Crystal; Space group; System; Theory; Remark; Result; measured
FeOsO4; P2/c, No. 13; -; r²SCAN+U; -; "largest altermagnetic band splitting 0.00 eV; mean altermagnetic band splitting 0.000 eV"; -
Li2BeO2; I-42d, No. 122; -; r²SCANh; -; cell volume per atom 7.7 Å³ per atom; -
Na2Ca2(CO3)3; Amm2; -; PBE0; -; cell volume per atom 12.2 Å³ per atom; volume = 12.12 Å³/atom (diffraction)
MgPd5P; P4/mmm; Cu substituting for Mg, 1 in 4; DFT-PBEsol; -; DOS near EF (about ±0.4 eV) 0.397 states/eV per atom; -
MgFe2Mo2O8Cl2; C2/m; -; r²SCAN+U; -; "site magnetic moment (max.) 3.40 Bohr magnetons; net magnetization 0.00 T; energetic preference for ferromagnetism over the lowest-lying alternative ordering -17 meV per magnetic atom"; -
ZnSb2O3Cl2; R32, No. 155; -; r²SCAN, of the electrons alone, at long wavelengths; -; "birefringence magnitude 0.188; refractive index (RI) 2.052"; -
Ba2Mg3SiAs2; P63/mmc, No. 194; -; r²SCAN+rVV10 with independent particles and HSE06's gap; -; "independent-particle electronic dielectric constant 10.82; polarization-dependent absorption edge shift 0.07 eV; α(589 nm) 22.69 per μm"; -
Mg2Cd3Hg3S8; P222; -; DFT-PBE; -; formation enthalpy -0.63 eV atom⁻¹; -
YAg2Sn; Fm-3m, No. 225; -; DFT (LDA); -; minimum optical phonon frequency ω_min at the Γ point (imaginary modes negative) 96.97 1/cm; -
CuV2O4; C2/m; -; DFT-r2SCAN; -; magnetization M 0.43 μB per atom; -
InGa5Te6; Cm, No. 8; -; HSE06@PBE; -; calculated energy band gap 1.48 eV; -
Cu2MnSiSe4; Pc; -; r²SCAN+rVV10; -; "site magnetic moment (max.) 4.22 Bohr magnetons; net magnetization 0.00 T; energetic preference for ferromagnetism over the lowest-lying alternative ordering -9 meV per magnetic atom"; -
C54-TiSi2; -; pressure: 2 GPa; MACE-MPA-0 (machine-learned potential); -; cell volume per atom 13.8 Å³ per atom; TiSi2 (Fddd) at ambient pressure: volume = 14.14 Å³/atom (diffraction)
Li2BaGe; Pmmn, No. 59; -; DFT-r2SCAN; -; "crystallographic density Dx 3.71 g/cm³; ΔE vs. competing phases -22 meV/atom; cohesive energy per atom 2.74 eV atom⁻¹; total DOS at the Fermi energy 0.08 per eV per atom"; -
MoPoTe; Pnma; -; DFT-r2SCAN; -; "crystallographic density Dx 8.50 g/cm³; ΔE vs. competing phases 50 meV/atom; cohesive energy per atom 3.50 eV atom⁻¹"; -
PbCoIO6; P312, No. 149; -; DFT-HSE06; -; calculated minimum direct energy gap 3.54 eV; -
BaCl4; I41/amd, No. 141; -; r²SCAN+rVV10; -; magnetization M 0.00 μB per atom; -
β-SiC; -; ε_[111] = +4.5%, uniaxial; PBEsol on HSE06 bands+SOC; -; "μn (directional avg., T = 300 K) 1499 cm² V⁻¹ s⁻¹; μe along the stress axis at 300 K 1550 cm² V⁻¹ s⁻¹; mean transverse electron mobility (⊥ to the loading axis, 300 K) 1473 cm² V⁻¹ s⁻¹; hole mobility at 300 K averaged over x, y and z 235.5 cm² V⁻¹ s⁻¹; 300 K mobility of holes in the loading direction 72.82 cm² V⁻¹ s⁻¹; μp (⊥ stress, avg., 300 K) 316.8 cm² V⁻¹ s⁻¹"; "unstrained SiC (3C, F-43m): hole mobility = 40 cm²/(V s) (300 K, maximum); unstrained SiC (F-43m): electron mobility = 800 cm²/(V s) (295 K, Hall mobility)"
NaBi5S8; C2/m; -; r²SCAN+rVV10; without LO-TO splitting; highest-frequency Γ mode without LO–TO splitting 313 1/cm; -
TeCl4; I41/amd, No. 141; -; r²SCAN+rVV10; -; "crystallographic density Dx 3.66 g/cm³; ΔE vs. competing phases 155 meV/atom; cohesive energy per atom 2.20 eV atom⁻¹"; TeCl4 (C2/c): density = 3 g/cm³ (298 K), cohesive energy = 2.11 eV per atom (heats of formation)
zinc-blende BeS; F-43m; -; DFT (LDA); -; calculated energy band gap 2.83 eV; band gap = 5.5 eV
KReO4; I41/amd, No. 141; -; DFT-r2SCAN; -; static k value 4.1; -
Lu2Ni; I4/mcm, No. 140; -; DFT-r2SCAN; -; "crystallographic density Dx 10.39 g/cm³; ΔE vs. competing phases 74 meV/atom; cohesive energy per atom 4.68 eV atom⁻¹; total DOS at the Fermi energy 1.11 per eV per atom"; -
Hf4CN2; I4/mmm, No. 139; -; PET-MAD-S 1.6 (machine-learned potential); -; "G_Hill 147.3 GPa; isotropic Young's modulus in the Voigt–Reuss–Hill (VRH) scheme 351.7 GPa; elastic stiffness coefficient c11 440.4 GPa; elastic stiffness coefficient c12 81.50 GPa; elastic stiffness coefficient c13 77.13 GPa; elastic stiffness coefficient c33 373.6 GPa"; -
CuBr, doped with 10^16 cm⁻³ Li, grown at 100 °C with anion share 0.69; -; -; VASP (PBEsol with hybrid band edges); -; "log10 p (cm^-3) 14.78; acceptor transition level relative to the VBM 0.238 eV; log10 of the compensating charge concentration in cm⁻³ 18.42; thermodynamic supersaturation -0.434 eV"; -
BePd2S3; I-4m2, No. 119; -; DFT-HSE06; -; calculated energy band gap 1.76 eV; -
ScVN2; P63/mmc; -; r²SCAN+rVV10; -; cell volume per atom 9.6 Å³ per atom; -
K5CoO2Se; P4/mmm, No. 123; -; r²SCAN+rVV10; -; cell volume per atom 26.7 Å³ per atom; -
RaAl2O4; I-4, No. 82; -; DFT-HSE06; -; calculated energy band gap 5.37 eV; -
KLa2CuSeS3; Cmcm, No. 63; -; DFT-HSE06; -; calculated minimum direct energy gap 2.22 eV; -
CoNiAlSi; P21; -; DFT-r2SCAN; -; "crystallographic density Dx 6.40 g/cm³; ΔE vs. competing phases 32 meV/atom; cohesive energy per atom 4.95 eV atom⁻¹; total DOS at the Fermi energy 0.19 per eV per atom"; -
Hf3Ni4Si4; Immm, No. 71; -; DFT-PBE; -; "shear modulus G 110 GPa; E-modulus 273 GPa"; -